Calculated properties

Crystal  Space group  Method  ΔE$_f$ [eV/atom]  lab value
NaSr3SiS3  P-1  DFT-r2SCAN  -1.83  -
Rb3Ag4F12  Im-3m  DFT-r2SCAN  -1.92  -
C15 LaPt2  Fd-3m  r2SCAN+rVV10  -1.15  -
ZnYSi  I4$_1$md  DFT-r2SCAN  -0.71  -
Gd4Sb3  I-43d  r2SCAN+rVV10  -1.25  formation enthalpy -811.8 kJ/mol (powder, 300 K, calorimetry)
TlYGeI$_6$  P312  DFT-HSE06  -1.08  -
Pd$_6$Sr$_2$Ge$_3$  P-62m  DFT-r2SCAN  -0.62  -
Al$_3$Ni$_4$Ge  R3  DFT-r2SCAN  -0.54  -